InAlPAs (Pmm2, #25) by PBEsol -> lowest optical phonon at the zone centre (negative if imaginary) 75.76 cm⁻¹, mean linear thermal expansion coefficient at 300 K 3.970 10⁻⁶/K, mean Grüneisen parameter at 300 K 0.538, heat capacity at constant pressure at 300 K 89.60 J/(mol K), entropy at 298.15 K 120.36 J/(mol K)
SnSi3O8 (Pmmm, #47) by r2SCAN -> lowest optical phonon at the zone centre (negative if imaginary) 150.0 cm⁻¹, mean linear thermal expansion coefficient at 300 K 4.812 10⁻⁶/K, mean Grüneisen parameter at 300 K 1.357, heat capacity at constant pressure at 300 K 188.0 J/(mol K), entropy at 298.15 K 137.4 J/(mol K)
CaInSe2 (P4/mmm, #123) by PBEsol -> lowest optical phonon at the zone centre (negative if imaginary) 53.39 cm⁻¹, mean linear thermal expansion coefficient at 300 K 20.61 10⁻⁶/K, thermal expansion coefficient across the c axis at 300 K 20.66 10⁻⁶/K, thermal expansion coefficient along the c axis at 300 K 20.51 10⁻⁶/K, mean Grüneisen parameter at 300 K 2.102, heat capacity at constant pressure at 300 K 101.28 J/(mol K)
InAlS3 (R3c, #161) by PET-OMAD-S (machine-learned potential) -> lowest optical phonon at the zone centre (negative if imaginary) 90.69 cm⁻¹, mean linear thermal expansion coefficient at 300 K 7.516 10⁻⁶/K, mean Grüneisen parameter at 300 K 0.999, heat capacity at constant pressure at 300 K 112.70 J/(mol K), entropy at 298.15 K 137.25 J/(mol K)
Sr4SeTe3 (Cmmm, #65) by PBEsol -> lowest optical phonon at the zone centre (negative if imaginary) 50.19 cm⁻¹, mean electronic relative permittivity 6.079, mean linear thermal expansion coefficient at 300 K 15.40 10⁻⁶/K, mean Grüneisen parameter at 300 K 1.484, heat capacity at constant pressure at 300 K 199.44 J/(mol K), entropy at 298.15 K 357.04 J/(mol K)
2H-Au by PBEsol -> lowest optical phonon at the zone centre (negative if imaginary) 39.68 cm⁻¹, mean linear thermal expansion coefficient at 300 K 14.84 10⁻⁶/K, mean Grüneisen parameter at 300 K 3.194, heat capacity at constant pressure at 300 K 25.78 J/(mol K), entropy at 298.15 K 48.28 J/(mol K); vs measured: Au (Fm-3m): Grüneisen parameter 2.97, standard entropy 47.39 J/(mol K) (298 K); Au (fcc, Fm-3m): heat capacity 25.5 J/(mol K) (293 K); Au (phase not stated): linear thermal expansion coefficient 14.2 10⁻⁶/K (273.15 to 373.15 K, mean from 0 °C)
Al5P2As2Sb (Imm2, #44) by PBEsol -> lowest optical phonon at the zone centre (negative if imaginary) 57.67 cm⁻¹, mean linear thermal expansion coefficient at 300 K 2.744 10⁻⁶/K, mean Grüneisen parameter at 300 K 0.383, heat capacity at constant pressure at 300 K 217.4 J/(mol K), entropy at 298.15 K 271.4 J/(mol K)
Lu6In2O (Fm-3m) by PBEsol -> lowest optical phonon at the zone centre (negative if imaginary) 49.96 cm⁻¹, mean linear thermal expansion coefficient at 300 K 12.48 10⁻⁶/K, mean Grüneisen parameter at 300 K 1.503, heat capacity at constant pressure at 300 K 225.54 J/(mol K), entropy at 298.15 K 389.79 J/(mol K)
scheelite-type BaMoO4 by r2SCAN -> lowest optical phonon at the zone centre (negative if imaginary) 76.98 cm⁻¹, mean linear thermal expansion coefficient at 300 K 11.94 10⁻⁶/K, mean Grüneisen parameter at 300 K 1.186, heat capacity at constant pressure at 300 K 117.42 J/(mol K), entropy at 298.15 K 149.28 J/(mol K); vs measured: linear thermal expansion coefficient 8.53 10⁻⁶/K (powder, 298 to 1273 K, high-temperature X-ray diffraction), heat capacity 118.4 J/(mol K) (298.15 K, low-temperature calorimetry), standard entropy 142 J/(mol K) (precipitated)
MgCdHgS3 (Cm, #8) by PBEsol -> lowest optical phonon at the zone centre (negative if imaginary) 36.90 cm⁻¹, mean linear thermal expansion coefficient at 300 K 2.566 10⁻⁶/K, mean Grüneisen parameter at 300 K 0.293, heat capacity at constant pressure at 300 K 137.16 J/(mol K), entropy at 298.15 K 213.72 J/(mol K)
Ga3AlBSb5 (Imm2, #44) by r2SCAN -> lowest optical phonon at the zone centre (negative if imaginary) 42.73 cm⁻¹, mean linear thermal expansion coefficient at 300 K 5.508 10⁻⁶/K, mean Grüneisen parameter at 300 K 0.697, heat capacity at constant pressure at 300 K 229.9 J/(mol K), entropy at 298.15 K 344.2 J/(mol K)
MgGeAs2 (I-42d, #122) by PET-OMAD-S (machine-learned potential) -> lowest optical phonon at the zone centre (negative if imaginary) 61.40 cm⁻¹, mean linear thermal expansion coefficient at 300 K 5.669 10⁻⁶/K, mean Grüneisen parameter at 300 K 0.595, heat capacity at constant pressure at 300 K 92.68 J/(mol K), entropy at 298.15 K 133.92 J/(mol K)
Mg3BN3 (P4/mmm, #123), under 10 GPa pressure by LDA -> lowest optical phonon at the zone centre (negative if imaginary) 144.4 cm⁻¹, mean linear thermal expansion coefficient at 300 K 7.613 10⁻⁶/K, thermal expansion coefficient across the c axis at 300 K 8.158 10⁻⁶/K, thermal expansion coefficient along the c axis at 300 K 6.522 10⁻⁶/K, mean Grüneisen parameter at 300 K 1.334, heat capacity at constant pressure at 300 K 118.02 J/(mol K)
BeSiP2 (I-42d) by PET-OMAD-S (machine-learned potential) -> lowest optical phonon at the zone centre (negative if imaginary) 173.5 cm⁻¹, mean linear thermal expansion coefficient at 300 K 3.056 10⁻⁶/K, mean Grüneisen parameter at 300 K 0.452, heat capacity at constant pressure at 300 K 75.36 J/(mol K), entropy at 298.15 K 68.96 J/(mol K)
Au2Cd (Immm, #71) by PET-OMAD-S (machine-learned potential) -> lowest optical phonon at the zone centre (negative if imaginary) 69.21 cm⁻¹, mean linear thermal expansion coefficient at 300 K 13.69 10⁻⁶/K, mean Grüneisen parameter at 300 K 2.188, heat capacity at constant pressure at 300 K 75.57 J/(mol K), entropy at 298.15 K 148.05 J/(mol K)
W3Cr (Pm-3n, #223) by PET-OMAD-S (machine-learned potential) -> lowest optical phonon at the zone centre (negative if imaginary) 113.1 cm⁻¹, mean linear thermal expansion coefficient at 300 K 4.549 10⁻⁶/K, mean Grüneisen parameter at 300 K 1.519, heat capacity at constant pressure at 300 K 94.08 J/(mol K), entropy at 298.15 K 126.60 J/(mol K)
SbInSe2 (R-3m, #166) by PBEsol -> lowest optical phonon at the zone centre (negative if imaginary) 59.60 cm⁻¹, mean linear thermal expansion coefficient at 300 K 19.78 10⁻⁶/K, mean Grüneisen parameter at 300 K 1.744, heat capacity at constant pressure at 300 K 101.00 J/(mol K), entropy at 298.15 K 187.80 J/(mol K)
SrSnSe2 (R-3m) by PET-OMAD-S (machine-learned potential) -> lowest optical phonon at the zone centre (negative if imaginary) 58.86 cm⁻¹, mean linear thermal expansion coefficient at 300 K 17.34 10⁻⁶/K, mean Grüneisen parameter at 300 K 1.768, heat capacity at constant pressure at 300 K 100.32 J/(mol K), entropy at 298.15 K 179.72 J/(mol K)
Mg4CdS5 (I-4m2, #119) by r2SCAN -> lowest optical phonon at the zone centre (negative if imaginary) 57.12 cm⁻¹, mean linear thermal expansion coefficient at 300 K 4.121 10⁻⁶/K, mean Grüneisen parameter at 300 K 0.475, heat capacity at constant pressure at 300 K 221.1 J/(mol K), entropy at 298.15 K 278.3 J/(mol K)
hcp Pd by r2SCAN -> lowest optical phonon at the zone centre (negative if imaginary) 62.50 cm⁻¹, mean linear thermal expansion coefficient at 300 K 12.16 10⁻⁶/K, thermal expansion coefficient across the c axis at 300 K 13.39 10⁻⁶/K, thermal expansion coefficient along the c axis at 300 K 9.704 10⁻⁶/K, mean Grüneisen parameter at 300 K 2.403, heat capacity at constant pressure at 300 K 26.01 J/(mol K); vs measured: Pd (Fm-3m): linear thermal expansion coefficient 11.8 10⁻⁶/K (273 to 373 K), linear thermal expansion coefficient 12 10⁻⁶/K (273 to 573 K), linear thermal expansion coefficient 11.2 10⁻⁶/K; Pd (fcc, Fm-3m): Grüneisen parameter 2.23 (298 K, from expansion, compressibility and heat capacity), heat capacity 25.8 J/(mol K) (293 K)
Sc2TiB6 (P6/mmm) by PBEsol -> lowest optical phonon at the zone centre (negative if imaginary) 301.5 cm⁻¹, mean linear thermal expansion coefficient at 300 K 5.372 10⁻⁶/K, mean Grüneisen parameter at 300 K 1.262, heat capacity at constant pressure at 300 K 141.57 J/(mol K), entropy at 298.15 K 92.97 J/(mol K)
MgIn2GeN4 (I-42m, #121) by PET-OMAD-S (machine-learned potential) -> lowest optical phonon at the zone centre (negative if imaginary) 131.5 cm⁻¹, mean linear thermal expansion coefficient at 300 K 4.030 10⁻⁶/K, mean Grüneisen parameter at 300 K 0.737, heat capacity at constant pressure at 300 K 149.44 J/(mol K), entropy at 298.15 K 153.44 J/(mol K)
Ga3As2Sb (P3m1, #156) by PET-OMAD-S (machine-learned potential) -> lowest optical phonon at the zone centre (negative if imaginary) 46.70 cm⁻¹, mean linear thermal expansion coefficient at 300 K 5.605 10⁻⁶/K, thermal expansion coefficient across the c axis at 300 K 6.545 10⁻⁶/K, thermal expansion coefficient along the c axis at 300 K 3.724 10⁻⁶/K, mean Grüneisen parameter at 300 K 0.595, heat capacity at constant pressure at 300 K 141.60 J/(mol K)
CaMgSi (Pnma, #62) by PBEsol -> lowest optical phonon at the zone centre (negative if imaginary) 119.8 cm⁻¹, mean linear thermal expansion coefficient at 300 K 14.45 10⁻⁶/K, mean Grüneisen parameter at 300 K 1.352, heat capacity at constant pressure at 300 K 69.99 J/(mol K), entropy at 298.15 K 83.46 J/(mol K)